Formula, Space group, System, Functional, Remark, Result, observed
RbCu4TeS2, P4/mmm, -, r2SCAN meta-GGA, -, volume 19.5 Å³ per atom, -
Mg6SiGe2, Immm, -, DFT (PBEsol), doubtful: the gap is so narrow that the bands may be crossed or inverted, calculated band gap 0.08 eV, -
lanarkite-type Pb2O(SeO4), -, -, HSE06 hybrid DFT, -, calculated least direct gap 3.99 eV, -
TlLu2CuTe4, R3m, -, r2SCAN+rVV10, -, net magnetic moment 0.00 μB per atom, -
fluorite-type AuGa2, -, at a pressure of 5 GPa, MACE-MPA-0 (machine-learned potential), -, volume 18.7 Å³ per atom, AuGa2 (Fm-3m) at ambient pressure: volume 18.57 Å³/atom (diffraction)
CsNaAg2Te2, P-3m1, -, HSE06 hybrid DFT, -, calculated least direct gap 1.48 eV, -
Ca3PtO4, Immm, temperature: 300, "Boltzmann equation in PET-MAD, on a structure that the potential relaxed and DFT didn't", -, "mean lattice thermal conductivity at 300 K by the Boltzmann equation in a learned potential 3.69 W/(m K); lattice thermal conductivity in its best direction at 300 K by the Boltzmann equation in a learned potential 4.40 W/(m K); lattice thermal conductivity in its worst direction at 300 K by the Boltzmann equation in a learned potential 2.78 W/(m K); ratio of the best direction's lattice thermal conductivity to the worst's at 300 K by the Boltzmann equation in a learned potential 1.58; mean lattice thermal conductivity with one isotope of each element at 300 K by the Boltzmann equation in a learned potential 3.72 W/(m K); mean width of the phonons, as a share of their frequency, at 300 K by the Boltzmann equation in a learned potential 4.2 %", -
CsCl-type RhIn, Pm-3m, -, LAK, -, volume 17.4 Å³ per atom, volume 16.32 Å³/atom (diffraction)
anatase TiO2, I41/amd, -, DFT-LDA, -, volume 11.0 Å³ per atom, "volume 11.35 Å³/atom (298 K, diffraction)"
LuRhPtSn, F-43m, -, r2SCAN meta-GGA, -, density 13.62 g/cm³; energy above competing phases 98 meV/atom; cohesive energy 5.55 eV/atom; states at Fermi level 0.53 per eV per atom, -
CsSbCl6 (cesium hexachloroantimonate), R-3, -, HSE06 hybrid DFT, -, calculated band gap 3.35 eV, -
ScZrZn2, Fm-3m, -, PBEsol with the coupling to phonons, -, Sommerfeld coefficient γ 14.79 mJ/(mol K²), -
CsMnHP3O10, C2, -, r2SCAN+U, -, largest atomic moment 3.36 μB; magnetisation 0.00 T; lead of parallel spins over the best other order -1 meV per magnetic atom, -
CaPdPtGe2, I-4m2, -, r2SCAN meta-GGA, -, net magnetic moment 0.00 μB per atom, -
Cs2PbSe2, Pm, -, r2SCAN with spin-orbit coupling, -, Rashba coefficient of the valence edge in r2SCAN 0.25 eV Å; valley splitting of the valence edge in r2SCAN 0.000 meV, -
Bi3TeBr, R3m, -, rev-vdW-DF2, -, net magnetic moment 0.00 μB per atom, -
Rb2LuInF6, I4/m, -, HSE06 hybrid DFT, -, calculated band gap 4.83 eV, -
marcasite-type RuAs2, Pnnm, "(100) surface, 13.6 Å film", DFT (PBEsol), -, work function 4.79 eV, -
LiAs2O3I, P321, gap: HSE06, "the Bethe-Salpeter equation (on r2SCAN's bands, from HSE06's gap)", -, photon energy of the first bright exciton (counted from HSE06's gap) 3.37 eV, -
LiC2O2, C2/m, -, DD-r2SCANH, -, excess of the least direct gap over the band gap by DD-r2SCANH 0.61 eV, -
TaNbSe2Cl2, Pmn21, -, r2SCAN meta-GGA, -, "hole mass in the heaviest direction 2.00 mₑ; holes' distance to the next band at their edge 0.83 eV; electrons' least distance to the next band, among the states near their edge 0.00 eV; holes' least distance to the next band, among the states near their edge 0.21 eV; mean hole mass within the layers in r2SCAN 0.54 mₑ", -
hcp titanium, -, at a pressure of 15 GPa, DFT-LDA, -, lowest optical phonon at the zone centre (negative if imaginary) 87.73 cm⁻¹, -
ullmannite-type PdSbS, -, -, r2SCAN meta-GGA, -, density 7.10 g/cm³; energy above competing phases -45 meV/atom; cohesive energy 3.65 eV/atom; states at Fermi level 0.35 per eV per atom, -
hexagonal tantalum diboride, -, -, DFT (PBEsol), -, bulk modulus 320 GPa, "bulk modulus 336.3 GPa (AlB2-type hexagonal, powder, equation of state from high-pressure X-ray diffraction)"
PbThO3, P21/m, -, r2SCAN meta-GGA, -, volume 17.5 Å³ per atom, -
CsSrBr3, Cmcm, -, r2SCAN meta-GGA, -, density 3.86 g/cm³; cohesive energy 3.58 eV/atom, -
TiAuCd6, P4/nmm, -, r2SCAN+rVV10, -, "spin polarisation of the current, negative for the minority spin 0.0 %; root-mean-square Fermi velocity 9.00 10⁵ m/s; lowest plasma frequency of any direction 4.57 eV; resistivity times mean free path 12.9 10⁻¹⁶ Ω m²; resistivity times mean free path, along the best axis 11.1 10⁻¹⁶ Ω m²; resistivity times mean free path, along the worst axis 18.8 10⁻¹⁶ Ω m²", -
Ca2Au3, I4/mmm, -, "r2SCAN, for the best-conducting or the mean polarisation", above a zero of ε1 at 0.99 eV that is too damped to count, energy of the lowest plasmon for the best-conducting or the mean polarisation 10.46 eV, -
ordered Ge0.5Si0.5C, P-4m2, -, AM05, -, hole mass (harmonic mean over directions) 0.408 m_e, -
KScCl3, P63/mmc, -, r2SCAN+rVV10, -, calculated band gap 0.00 eV, -
HfWN, P4/nmm, -, r2SCAN meta-GGA, -, density 15.75 g/cm³; cohesive energy 7.58 eV/atom; states at Fermi level 0.42 per eV per atom, -
MgZr5V4F30, R-3, -, r2SCAN+U, the magnetic order is undecided, largest atomic moment 2.26 μB; magnetisation 0.00 T; lead of parallel spins over the best other order -2 meV per magnetic atom, -